First-principles data

vdW-DF-cx gives C<sub>14</sub>H<sub>14</sub>N<sub>4</sub>O<sub>4</sub> (space group P-1) a calculated direct gap E<sub>g</sub>,dir of 1.575 eV.

PBEsol gives CsPbInCl<sub>6</sub> (space group P312) a calculated direct gap E<sub>g</sub>,dir of 3.540 eV.

HSEsol predicts that In<sub>4</sub>AlPAs<sub>4</sub> (space group Imm2) (+2% strain applied along the [100] axis) has a calculated direct gap E<sub>g</sub>,dir of 0.934 eV, a strain-induced change in total energy of 2.928 meV per atom and a tension-positive uniaxial stress of 1.791 GPa.

HSE06 gives Nb3VO8F4 (space group Pmm2) (on the lattice of TaNb3O8F4) a calculated direct gap E<sub>g</sub>,dir of 2.969 eV.

HSE06 gives SnGaBr<sub>5</sub> (space group Immm) a calculated direct gap E<sub>g</sub>,dir of 1.988 eV.

LDA gives SrYAgSe<sub>3</sub> (space group Cmcm) (biaxially strained by +1.5% in the (100) plane) a calculated direct gap E<sub>g</sub>,dir of 1.534 eV.

PBEsol gives GeSi<sub>7</sub> (space group P-43m) (-1.2% strain applied along the [111] axis) a calculated direct gap E<sub>g</sub>,dir of 0.169 eV.

CAM-B3LYP predicts that CsRb<sub>2</sub>BiF<sub>6</sub> (space group R3) has a calculated direct gap E<sub>g</sub>,dir of 9.243 eV, a VRH shear modulus G of 9.32 GPa, a Young's modulus E in the Hill approximation of 24.67 GPa, a C11 of 43.30 GPa, a C12 of 24.12 GPa and a C13 of 16.85 GPa.

HSE06 predicts that GaAl<sub>3</sub>N<sub>4</sub> (space group C2/m) (under 12 GPa) has a calculated direct gap E<sub>g</sub>,dir of 5.308 eV. Experimentally, Al0.75Ga0.25N (alloy, wurtzite, P63mc) has a band gap of 5.25 eV (film, 300 K, deep-UV photoluminescence).

HSE06 predicts that Cd<sub>3</sub>ZnSe<sub>3</sub>Te (space group Pm) has a calculated direct gap E<sub>g</sub>,dir of 1.549 eV.

HSE06 predicts that InB2N3 (space group P63/m) (at 2 GPa) has a calculated direct gap E<sub>g</sub>,dir of 2.916 eV and a hole effective mass (harmonic mean over directions) of 1.487 mₑ.

HSE12 predicts that CuAl<sub>2</sub>PSe<sub>2</sub> (space group I-4m2) (fixed CuAl<sub>2</sub>PTe<sub>2</sub> cell) has a calculated direct gap E<sub>g</sub>,dir of 2.017 eV.

HSE06+D3(BJ) predicts that C<sub>5</sub>H<sub>16</sub>N<sub>2</sub>O<sub>10</sub>P<sub>2</sub> (space group P-1) (under 1 GPa) has a calculated direct gap E<sub>g</sub>,dir of 5.726 eV.

LDA gives CsCl-type magnesium monoxide a calculated direct gap E<sub>g</sub>,dir of 3.596 eV. In the lab, MgO (magnesia, Fm-3m) shows a band gap of 7.8 eV.

N12-SX gives Cs<sub>3</sub>Ag<sub>2</sub>I (space group P4/mmm) a calculated direct gap E<sub>g</sub>,dir of 1.341 eV.

r²SCAN50 gives LiCa<sub>2</sub>BiO (space group P4/mmm) a calculated direct gap E<sub>g</sub>,dir of 3.093 eV.